Computed values

## triclinic K3BiO4 in P-1
DFT (r2SCAN) results
remark: without LO-TO splitting
highest optical phonon frequency at Γ: 622 cm⁻¹

## trigonal Cu2InGaO4 in P-3m1
Boltzmann equation in r2SCAN results
r2SCAN BTE coherent share of κ_lat at 300 K: 1.88 %
r2SCAN Boltzmann-transport lattice thermal conductivity anisotropy (highest/lowest direction) at 300 K: 2.19
lowest directional κ_L at 300 K (r2SCAN, phonon BTE): 9.98 W/(m·K)
average phonon broadening relative to mode frequency at 300 K from the BTE with the r2SCAN functional: 2.08 %
r2SCAN BTE lattice thermal conductivity at 300 K, averaged over x, y and z: 13.95 W/(m·K)

## wolframite InTaO4 in P2/c
LAK results
mean atomic volume: 12.4 A^3/atom
experiment: volume = 11.98 Å³/atom (diffraction)

## rhombohedral CsBrF6 in R-3m, biaxial ε_∥ = +1.5%, (11-20) plane
DFT (LDA) results
lowest ω_opt(Γ) (< 0 if imaginary): 48.07 cm⁻¹

## La3AuAl3Sn2 in P-62m
DFT (r2SCAN) results
color coordinate L*: 79
redness (a*): 2
CIELAB b*: 0.00
metric chroma C*_ab: 2

## trigonal WTe2O8 in P-3m1
hybrid DFT (HSE06) results
calculated band gap E_g: 0.00 eV

## tetragonal Ag2ZnSiTe4 in I-4
r2SCAN+rVV10 results
electric field gradient V_zz at Zn: -0.30 ×10²¹ V/m²
η of the EFG at Zn: 0.00
magnitude of C_Q(Zn): 0.879 MHz
highest NQR transition frequency for Zn: 0.264 MHz
electric field gradient V_zz at Si: 0.05 ×10²¹ V/m²
η of the EFG at Si: 0.00

## triclinic BaTi6O13 in P-1
GW (G0W0 from r2SCAN) results
calculated smallest direct gap: 4.52 eV
quasiparticle residue at the top of the valence band: 0.73
quasiparticle residue at the bottom of the conduction band: 0.74
calculated SOC-corrected band gap: 4.48 eV
calculated direct gap E_g,dir with spin-orbit coupling included: 4.52 eV

## cubic PdSbF6 in Fm-3m
DFT (r2SCAN) results
formation enthalpy: -2.02 eV per atom

## tetragonal Hf2Pd3Ag(1 1 0) surface in P4mm, 9.7-Å-thick slab
DFT (r2SCAN) results
work function Φ: 4.30 eV

## Cs2NiFe(CN)6 in Fm-3m
hybrid DFT (HSE06) results
calculated smallest direct gap: 5.30 eV

## L12 PdCu3 in Pm-3m
DFT (r2SCAN) results
calculated band gap E_g: 0.00 eV
experiment: PdCu3 (Fm-3m): band gap = 0 eV (a metal, no gap)

## ZrRh5Al4 in P4/mmm
DFT (r2SCAN) results
average net Bader charge per Zr atom: 1.49 e
average net Bader charge per Rh atom: -1.95 e
average net Bader charge per Al atom: 2.06 e

## tetragonal Sr10MgRu4O20 in I4/m
DFT (r2SCAN) results
F_vib including zero-point energy at 50 K: 55 meV atom⁻¹
F_vib including zero-point energy at 100 K: 53 meV atom⁻¹
F_vib including zero-point energy at 200 K: 42 meV atom⁻¹
F_vib including zero-point energy at 298 K: 22 meV atom⁻¹
F_vib including zero-point energy at 600 K: -78 meV atom⁻¹
F_vib including zero-point energy at 1000 K: -266 meV atom⁻¹

## monoclinic La2UTc2(1 0 0) surface in C2/c
r2SCAN+rVV10 results
specific surface energy: 1.31 J/m2

## tetragonal La2YMg5 in I4/mmm
DFT (r2SCAN) results
reflectivity at 450 nm: 59 %
reflectivity at 550 nm: 62 %
reflectivity at 633 nm: 59 %
reflectivity at 650 nm: 60 %

## rhombohedral BiScSe3 in R3m
HSE06 + SOC results
thermoelectric power of the undoped crystal at 900 K: 51 μV K⁻¹

## orthorhombic YNi2In3 in Cmcm
DFT (r2SCAN) results
spectral width of the indefinite-permittivity range: 0.00 eV
mean imaginary part of the interband dielectric function from 800 to 2500 nm: 38

## hexagonal TiB2(10-12)/tetragonal K2HgO2(001) interface
r2SCAN+rVV10 results
remark: this method failed a lab check: work of separation
W_sep: 2.63 J/m2

## orthorhombic MgCu2SnSe2S2 in P222, 2:2 superlattice
DFT-PBEsol results
formation enthalpy: -0.55 eV per atom

## triclinic Na4PbO4 in P-1
DFT (r2SCAN) results
electron DOS mass m_de: 0.44 mₑ
N_c at 300 K: 7.3e+18 per cm³
energy separation to the next conduction band: 1.50 eV
hole effective mass: 12 mₑ
density of states effective mass of holes: 11 mₑ
effective DOS N_v (T = 300 K): 8.8e+20 per cm³

## MgCdSi2P4 in I-4, Si on Mg's site
r2SCAN with HSE06 band edges results
zero-phonon line energy E_ZPL for capture of a hole by the defect with charge +1: 1.25 eV
E_rel (h⁺ capture at q = +1): 0.35 eV
mean phonon energy ħω for hole capture at q = +1: 36 meV
lower limit of the Huang-Rhys parameter for hole capture at q = +1: 9.7
crossing-point barrier for nonradiative multiphonon hole capture by the center in charge state +1: 0.59 eV
photoluminescence peak energy for radiative recombination of a valence-band hole with the defect in charge state +1: 0.90 eV

## Ho(OH)2Cl in P21/m
r2SCAN+rVV10 results
44 component of the elastic stiffness tensor in Voigt notation: 37.3 GPa
55 component of the elastic stiffness tensor in Voigt notation: 15.9 GPa
66 component of the elastic stiffness tensor in Voigt notation: 59.6 GPa
15 component of the elastic stiffness tensor in Voigt notation: -17.9 GPa
25 component of the elastic stiffness tensor in Voigt notation: 9.9 GPa
35 component of the elastic stiffness tensor in Voigt notation: -8.3 GPa

## orthorhombic Nb3Cu2AuZn6 in Cmmm
MACE-MPA-0 (machine-learned potential) results
mean atomic volume: 15.1 A^3/atom